First-principles data

## K4H3I (space group Pm-3m)
PET-OMAD-S (machine-learned potential) results
remark: doubtful: the cell and its end members may not have kept one structure
ΔE_mix vs. Fm-3m KI and Fm-3m KH: 119.5 meV per atom

## SrGaAlO4 (space group P1)
r2SCAN meta-GGA results
E_form: -2.9 eV atom⁻¹

## SbAsI4Br2 (space group P1)
r2SCAN+rVV10 results
energy above the lowest-energy combination of other phases: 16 meV per atom

## anatase TiO2, biaxially strained by +4.5% in the (110) plane
GGA-PBEsol results
lowest zone-centre optic mode frequency (negative when imaginary): 106.8 1/cm
average lattice thermal conductivity at 300 K: 6.071 W m⁻¹ K⁻¹
κL perpendicular to c at 300 K: 7.230 W m⁻¹ K⁻¹
lattice contribution to the c-axis thermal conductivity at 300 K: 3.754 W m⁻¹ K⁻¹
directionally averaged lattice thermal conductivity at 300 K without isotope scattering: 6.082 W m⁻¹ K⁻¹
observed: TiO2 (I41/amd): thermal conductivity = 13.9 W/(m K) (film, 345 nm, in the basal plane, 295 K, beam-offset time-domain thermoreflectance), thermal conductivity = 4.3 W/(m K) (film, 345 nm, along c, 295 K, time-domain thermoreflectance); TiO2 (anatase, I41/amd): thermal conductivity = 5.7 W/(m K) (300 nm polycrystalline sputtered film, through-thickness, electrical conductivity below 3 S/m, pulsed light heating thermoreflectance)

## Ti2Pt2GeSi (space group P-4m2)
LDA+SOC results
calculated direct band gap: 0.638 eV

## half-Heusler TiPtGe (space group F-43m)
mBJ results
calculated TB-mBJ direct–fundamental bandgap difference ΔEg: 0.79 eV

## Rb2SbCl6 (space group P4/mmm)
HSEsol results
cell volume per atom: 30 Å³/atom
observed: Rb2SbCl6 (Fm-3m): volume = 28.96 Å³/atom (293 K, diffraction)

## Rb4BaAs2 (space group Pnma)
r2SCAN+rVV10 results
E_form: -0.7 eV atom⁻¹

## β1-Cu3Al (space group Fm-3m)
GGA-PBEsol results
near-Fermi-level density of states (DOS, window half-width ≈ 0.2 eV): 0.266 states/eV per atom
Fermi-surface average of vF: 11.76 10⁵ m/s
direction-averaged Drude plasma frequency: 9.142 eV
bulk resistivity × MFP, directional mean: 7.054 10⁻¹⁶ Ω m²

## FeCr3S6 (space group R3)
r2SCAN meta-GGA results
density: 3.63 g/cm^3
cohesive energy Ec: 4.18 eV atom⁻¹

## TiW2N3 (space group P-6m2)
GGA-PBE results
E_form: -0.9 eV atom⁻¹

## Mg2HfO4 (space group Imma)
HSE06 hybrid DFT results
calculated energy gap: 6.0 eV

## CrSeCl (space group P3m1), transition: Curie
r2SCAN+rVV10 fit to orders results
Weiss constant from a fit to ordered spin states: 442 K
magnon bandwidth from energy mapping: 110 meV
spin-wave stiffness D from energy mapping: 71 meV Å²

## K2Fe4O7 (space group P-31m)
r2SCAN+U+rVV10 results
density: 4.30 g/cm^3
energy above the lowest-energy combination of other phases: -17 meV per atom

## β-PbO
optB86b-vdW results
cell volume per atom: 20 Å³/atom
observed: volume = 19.22 Å³/atom (diffraction)

## LiNH2 (space group I-4)
HSE06 hybrid DFT results
calculated energy gap: 5.0 eV